cubic perovskite CsHgF3 (space group Pm-3m, cubic)
functional: r2SCAN meta-GGA
B_0: 60 GPa

K2S2O8 (space group P-1, triclinic)
functional: r2SCAN meta-GGA
B_0: 22 GPa

Li2B4O7 (space group I4_1cd, tetragonal)
functional: r2SCAN meta-GGA
B_0: 43 GPa

FeNi12Sn3 (space group P4/mmm, tetragonal)
functional: r2SCAN meta-GGA
B_0: 191 GPa

Mg2OsGa3 (space group R-3m, rhombohedral)
functional: DFT (PBEsol)
B_0: 111 GPa

LaMn2AuTe2O12 (space group P-1, triclinic)
functional: r²SCAN+U
B_0: 70 GPa

Sc3CoIn3Sn2 (space group P-62m, hexagonal)
functional: r2SCAN meta-GGA
B_0: 75 GPa

sulfohalite (Na6(SO4)2ClF)
functional: r2SCAN meta-GGA
B_0: 47 GPa

Al3O3(PO4) (space group R3m, rhombohedral)
functional: r2SCAN meta-GGA
B_0: 188 GPa

MgHfPd2 (space group Fm-3m, cubic)
functional: r2SCAN meta-GGA
B_0: 140 GPa

V4O7F5 (space group P1, triclinic)
functional: r²SCAN+U
B_0: 27 GPa

Ti2SbTe2 (space group R-3m, rhombohedral)
functional: r²SCAN+rVV10
B_0: 41 GPa

Sm2ScCoNiSi3 (space group Cmc2_1, orthorhombic)
functional: r2SCAN meta-GGA
B_0: 103 GPa

MgAu3In2 (space group P-3m1, trigonal)
functional: MACE-MPA-0 (machine-learned potential)
B_0: 63 GPa

alpha-Li2IrO3 (space group C2/m, monoclinic)
functional: RPBE, Reuss's bound, as under hydrostatic pressure
B_0: 106 GPa
experiment: bulk modulus = 106 GPa (single crystal, synchrotron single-crystal XRD to 3.8 GPa)

Ti2Nb2C3 (space group C2/m, monoclinic)
functional: r2SCAN meta-GGA
B_0: 220 GPa

Pd3Zn4 (space group Immm, orthorhombic)
functional: r2SCAN meta-GGA
B_0: 150 GPa

ErBO3 (space group C2/c)
functional: r2SCAN meta-GGA
B_0: 188 GPa

Ba2Fe2GeO7 (space group P2_1, monoclinic)
functional: r²SCAN+U
B_0: 83 GPa

Sc2IrO6 (space group P4_2/mnm, tetragonal)
functional: r2SCAN meta-GGA
B_0: 195 GPa

Zn2Mn9O13 (space group P-1)
functional: r²SCAN+U
B_0: 118 GPa

La2MgSiN4 (space group P2_1/m, monoclinic)
functional: r²SCAN+rVV10
B_0: 151 GPa

NbRuAu (space group Cmcm, orthorhombic)
functional: r2SCAN meta-GGA
B_0: 206 GPa

Zn7Ga3 (space group C2/m, monoclinic)
functional: r2SCAN meta-GGA
B_0: 72 GPa

C12H10CoN4O6V2 (space group P-1, triclinic)
functional: r²SCAN+rVV10
B_0: 26 GPa

Sc4Ga5Al (space group P4/m, tetragonal)
functional: r2SCAN meta-GGA
B_0: 90 GPa

MnTi3Sn2(PO4)6 (space group R3)
functional: r²SCAN+U
B_0: 50 GPa

NbZn2Ga (space group P4/mmm, tetragonal)
functional: r²SCAN+rVV10
B_0: 145 GPa

Mg2GeS4 (space group Imma, orthorhombic)
functional: r²SCAN+rVV10
B_0: 73 GPa

Sr4MgFe2O6S2 (space group P-4m2)
functional: r2SCAN meta-GGA
B_0: 90 GPa

Ag8BiTe6 (space group R-3, rhombohedral)
functional: r²SCAN+rVV10
B_0: 34 GPa

HfZnAl (space group P63/mmc)
functional: r2SCAN meta-GGA
B_0: 123 GPa